NaYMgCl6 (P-31c) by r2SCAN+rVV10 → number of electrons in occupied 4d states per Y atom 1.6, number of electrons in occupied 3p states per Cl atom 5.6, mean energy of the filled chlorine 3p states measured from the valence band edge -1.29 eV
NbRuRhGa (F-43m) by r2SCAN → density 10.31 g/cm3, average nearest-neighbor distance 2.676 Å, length of lattice vector a 6.180 Å, average distance from the Nb site to its 8 nearest neighbors 2.676 Å
Ba3MgU2O9 (P-3m1) by r2SCAN+U (remark: One compound that might be among its lowest competing phases, Ba17U11O42 (from the Materials Project, space group P-1, with 70 atoms in its primitive cell), went uncalculated, so the energy above the hull may be too low) → energy above the ground-state hull 0.0 meV atom⁻¹
Sm/AlGaAs2 (110) contact by r2SCAN with HSE06 band edges (remark: this method failed a lab check: a barrier's change between two contacts on one III–V crystal; this method failed a lab check: a barrier's change between two nitrides or other such compounds on Si or Ge; 4f levels left out) → electron Schottky barrier 0.75 eV, hole Schottky barrier 0.99 eV
LiAg2Cl6 (P21/c) by r2SCAN+rVV10 → EFG tensor eigenvalue Vzz for Li 0.17 ×10²¹ V/m², EFG asymmetry (Li) 0.16, absolute value of the nuclear quadrupole coupling constant of lithium 0.164 MHz, frequency of the uppermost Li NQR line 0.082 MHz, EFG tensor eigenvalue Vzz for Ag -9.27 ×10²¹ V/m², EFG asymmetry (Ag) 0.09
IrBr3 (C2/m) by r2SCAN + spin-orbit coupling → intrinsic Seebeck coefficient at 900 K -206 μV/K
Ca3Pd2Sb3 (Cmcm) by r2SCAN → EFG tensor eigenvalue Vzz for Pd 4.12 ×10²¹ V/m², EFG asymmetry (Pd) 0.82, absolute value of the nuclear quadrupole coupling constant of palladium 65.7 MHz, frequency of the uppermost Pd NQR line 17.9 MHz
Li3Cr2VO6 (C2/m) by r2SCAN+U → E_f -2.43 eV per atom
BaPtSn2 (Cmcm) by r2SCAN → EFG tensor eigenvalue Vzz for Ba 9.24 ×10²¹ V/m², EFG asymmetry (Ba) 0.98, absolute value of the nuclear quadrupole coupling constant of barium 52.7 MHz, frequency of the uppermost Ba NQR line 30.3 MHz, EFG tensor eigenvalue Vzz for Sn 7.72 ×10²¹ V/m², EFG asymmetry (Sn) 0.29
Li2HfF6 (P-31m) by HSE06 → theoretical minimum direct energy gap 10.03 eV, theoretical Eg (with SOC) 9.84 eV, theoretical lowest direct bandgap including spin-orbit interaction 9.97 eV
ScPdCuZn (F-43m) by HSE06 → theoretical electronic band gap 0.00 eV
Cr3CoIr4 (I4/mmm) by r2SCAN + spin-orbit coupling → Co orbital moment for magnetization along the c axis 0.065 Bohr magnetons, orbital magnetic moment of cobalt with spins along the a axis 0.076 Bohr magnetons
CoTa2F12 (P-1) by r2SCAN+U+rVV10 → magnetic transition temperature from mean-field theory (MFT) 0.43 K, Curie-Weiss temperature θCW 0.43 K
SrMg5Sb4 (P-3m1), 300 K by r2SCAN+rVV10 → frequency at 50% cumulative lattice thermal conductivity for 100 nm grains 61 1/cm, frequency at 90% cumulative lattice thermal conductivity for 100 nm grains 122 1/cm
C20H14BN (P2_1) by HSE06 → theoretical minimum direct energy gap 2.93 eV, theoretical Eg (with SOC) 2.85 eV
Y3ScO6 (Ia-3), Sc antisite on the Y site (Sc_Y) by r2SCAN with HSE06 band edges → number of unpaired electrons in the +2 charge state 0.00, number of unpaired electrons in the +1 charge state 1, number of unpaired electrons in the 0 charge state 0.00, number of unpaired electrons in the -1 charge state 1